DFT results

Zr2Nb3C4O (R-3m) | PBEsol | V/N 11.5 Å³/atom
Na2CaBiH (P4/mmm) | r2SCAN | V/N 22.5 Å³/atom
CsYZnO₃ (No. 63) | r2SCAN | V/N 18.1 Å³/atom
SrHgRe₂O₈ (No. 12) | r2SCAN+rVV10 | V/N 22.0 Å³/atom
nickeline (NiAs) (No. 194), +3% isotropic strain within the (10-10) plane | revTPSS | V/N 14.2 Å³/atom; vs measured: unstrained NiAs (P63/mmc): volume 14.07 Å³/atom (diffraction)
BiMnF₆ (No. 2) | r2SCAN+U+rVV10 | V/N 14.2 Å³/atom
SrCa3Pt (Pm-3m) | BEEF-vdW | V/N 38.5 Å³/atom
Rb₁₂GaGe₄NbS₁₈ (No. 8) | r2SCAN+rVV10 | V/N 30.4 Å³/atom
NaAgPuBr₆ (No. 163) | r2SCAN+U | V/N 31.2 Å³/atom
SrGdO(BO3) (Pnma) | r2SCAN | V/N 14.1 Å³/atom
Mo3Te4S2 (P3m1) | r2SCAN+rVV10 | V/N 23.5 Å³/atom
MgAl₂SiO₆ (No. 14) | r2SCAN | V/N 9.6 Å³/atom
Al₂N (No. 7) | r2SCAN | V/N 12.6 Å³/atom
NaSrSb (No. 216) | SCAN | V/N 36.8 Å³/atom
Tl₂In₃Cl₂Br₃ (No. 8) | r2SCAN | V/N 35.1 Å³/atom
CrB-type YGe | mBEEF | V/N 22.7 Å³/atom
Sc₈RuCu₂ (No. 12) | r2SCAN | V/N 20.2 Å³/atom
NaOH (No. 57) | r2SCAN | V/N 9.5 Å³/atom; vs measured: NaOH (P21/m): volume 10.98 Å³/atom (diffraction)
wurtzite ZnSe (No. 186), under uniaxial strain of +1.5% in the [11-20] direction | SOGGA11 | V/N 24.3 Å³/atom; vs measured: unstrained ZnSe (P63mc): volume 22.39 Å³/atom (diffraction)
V₅(PO₄)₂(P₂O₇)₂ (No. 14) | r2SCAN+U | V/N 12.7 Å³/atom
AlBiO₃ (No. 12), +2% isotropic strain within the (001) plane | r2SCAN | V/N 12.4 Å³/atom
MgSiAs2 (Pna21) | optB88-vdW | V/N 24.5 Å³/atom
Li₂SiN₂ (No. 139) | PBEsol | V/N 13.6 Å³/atom
LiCoN (No. 31), +1.5% isotropic strain within the (010) plane | PBEsol | V/N 9.4 Å³/atom